Computed values

formula, symmetry, system, method, result, expt.
Ce3Ga2B12, I41/amd, -, r2SCAN meta-GGA, calculated Eg 0.0 eV, -
cesium tin fluoride (CsSnF3), #161, -, rev-vdW-DF2, crystal density 4.55 g/cm^3; signed distance to the hull of all other phases (positive above) 20 meV atom⁻¹, -
Na2PbSe2, #164, -, r²SCAN+rVV10, Fröhlich polaron coupling constant αe of conduction-band electrons 2.00; electron Fröhlich polaron binding energy E_pol 34.8 meV; hole Fröhlich coupling constant α 3.23; large hole polaron binding energy 56.5 meV; mode-averaged longitudinal polar-optical phonon energy 17 meV; ε_static (polaron model input) 34.5, -
CoF6Ni, #148, -, r²SCAN+U, enthalpy of formation -2.0 eV atom⁻¹, -
lithium (Li), #225, -, SevenNet-0 (machine-learned potential), volume 20 Å3/atom, volume 21.35 Å³/atom (diffraction)
zinc-blende AlP, F-43m, -1% uniaxial strain along [111], PET-OMAD-S (machine-learned potential), volume 20 Å3/atom, -
B2 AgCd, -, -, DFT-LDA, elastic stiffness coefficient c44 62.81 GPa; Poisson's ratio from the Hill-averaged bulk and shear moduli 0.410, -
orthorhombic BaCl2, Pnma, -, DFT-LDA, calculated lowest direct bandgap 4.633 eV, -